DFT results

formula, symmetry, system, method, remark, result, measured
monoclinic Na₂SbAsTe₄, "P2/m, monoclinic", -, r²SCAN + spin-orbit coupling, -, r2SCAN gap with the coupling 0.62 eV, -
RbIBr4, C2/c, -, r²SCAN+rVV10, -, hole mass (at 20° from the normal to the ab plane) 2.3 m_e; hole mass (at 20° from a) 3.1 m_e; hole mass (along b) 4.6 m_e, -
monoclinic C₁₁H₈Br₂N₄, "Cc, monoclinic", -, r²SCAN+rVV10 shifted to the HSE06 gap, -, refractive index at long wavelengths 1.96; electronic permittivity 3.85; refractive index at 589 nm 2.12; birefringence at long wavelengths 0.463; birefringence at 589 nm 0.641; onset of direct absorption at 1 per μm 2.72 eV, -
RbAg(NO3)2, P21/c, -, DFT-r2SCAN, -, gap slope with pressure -49.5 meV/GPa; calculated gap slope with log volume 1.17 eV; calculated least direct gap slope with log volume 1.17 eV; hydrostatic bulk modulus 23.6 GPa, -
orthorhombic NaY(BH₄)₄, "C222₁, orthorhombic", -, DFT-r2SCAN, -, strongest infrared line 2534 cm-1; strongest infrared line's intensity 471 km/mol; total infrared intensity 5259 km/mol; highest polar longitudinal frequency 2586 cm-1, -
monoclinic KReO₄, "P2₁/c, monoclinic", -, r²SCAN+rVV10, -, volume 17.3 Å³ per atom, KReO4 (I41): volume = 16.84 Å³/atom (diffraction)
orthorhombic URe₂, -, +2% biaxial strain in the (001) plane, DFT-HSE06, -, density of states within about 0.4 eV of the Fermi level 0.925 states/eV per atom, -
rhombohedral Sr₄V₄O₁₁, "R3̄m, rhombohedral", -, DFT-HSE06, -, calculated least direct gap 2.16 eV; calculated band gap with spin-orbit coupling 2.12 eV, -
trigonal GaAl₂P₃, "P3m1, trigonal", -0.8% uniaxial strain along [0001], DFT-HSE06, -, calculated band gap 2.28 eV, -
V3Rh, Cmcm, -, DFT-r2SCAN, -, interband ε2 (3 eV) 24; interband ε2 (5 eV) 11, -
C15 ZrCo₂, -, -1.6% uniaxial strain along [001], DFT-r2SCAN, -, "density of states within about 0.2 eV of the Fermi level 1.203 states/eV per atom; Drude plasma energy (mean over directions) 3.881 eV; Drude plasma energy (in the basal plane) 3.889 eV; Drude plasma energy (along c) 3.866 eV; resistivity times mean free path, ρλ (mean over directions) 8.438 10⁻¹⁶ Ω m²; resistivity times mean free path, ρλ (in the basal plane) 8.377 10⁻¹⁶ Ω m²", -
tetragonal CsCuF₄, "I4/mcm, tetragonal", -, DFT-r2SCAN, -, calculated band gap 2.07 eV, -
OsSbSe, P21/c, holes, r²SCAN + spin-orbit coupling, "The undoped crystal's own electrons and holes change the coefficient by 10 μV/K or more up to 10¹⁸ per cm³ at 900 K, and the second set's often at heavier doping and lower temperature too. Those values hang on the gap, and on giving electrons and holes the same relaxation time. r2SCAN usually makes a gap too narrow. HSE06 gives these bands a gap of 1.63 eV", Seebeck coefficient at 900 K (doping 1e+18 per cm³) 464 μV/K; Seebeck coefficient at 900 K (doping 1e+19 per cm³) 570 μV/K; Seebeck coefficient at 900 K (doping 1e+20 per cm³) 379 μV/K; Seebeck coefficient at 900 K (doping 1e+21 per cm³) 183 μV/K, -
orthorhombic Mg₂ZnIn, "Cmmm, orthorhombic", -, DFT (LDA), doubtful, density of states within about 0.2 eV of the Fermi level 0.333 states/eV per atom, -
monoclinic SrGd₂Co₂O₇, "P2₁, monoclinic", -, r²SCAN+U, -, distance to the next valence band of its spin 0.22 eV, -
TiNi2Si3, I4/mmm, "Cu substituting for Ni (5-fold site), 1 in 16", DFT-PBEsol, doubtful: it relaxed to a cell whose proportions differ from the given one's by over 8%, substitution energy 1.53 eV, -
melt-quenched amorphous MgO-ZrO₂ (molar ratio 50:50), -, -, r²SCAN+rVV10, a learned potential made the glass, density 4.54 g/cm³, -
V3W5, Im-3m, +1.5% biaxial strain in the (110) plane, DFT-r2SCAN, -, density 14.78 g/cm³; mean distance to the nearest neighbour 2.668 Å; shortest distance from W to its first shell of neighbours 2.668 Å; longest distance from W to its first shell of neighbours 2.721 Å; strain normal to the (110) plane -1.460 %, -
orthorhombic LaNi₄Rh, "Cmmm, orthorhombic", "(001) slab, LaNi₂-terminated, with Ni₂Rh beneath", DFT-r2SCAN, -, work function 3.63 eV, -
SrNbO2N, P4mm, -, DFT-r2SCAN, -, hole mass (in the ab plane) 12 m_e; hole mass (along c) 0.23 m_e, -
BeCdSiO4, I-4, -, DFT-HSE06, -, elastic Debye temperature 539.3 K, -
MgRhIrSn, F-43m, -, DFT-r2SCAN, -, shear modulus 51.3 GPa; Young's modulus 141 GPa; Poisson ratio 0.37; density 11.7 g/cm³; hydrostatic bulk modulus 181 GPa; universal anisotropy index 5.4, -
orthorhombic ordered Hg₀.₂₅Zn₀.₇₅Te, "Pmn2₁, orthorhombic", "substitutional aluminum on the zinc site, site 2a at 0 0.83 0.5, in the growth that favours it most", r²SCAN+rVV10 with HSE06 band edges, -, formation energy with Fermi level at valence band top (charge +1) -0.46 eV; formation energy with Fermi level at valence band top (charge -1) 2.43 eV, -
orthorhombic ScHf₃N, "Pmn2₁, orthorhombic", -, DFT-r2SCAN, -, mean interband ε2 from 800 to 2500 nm 34, -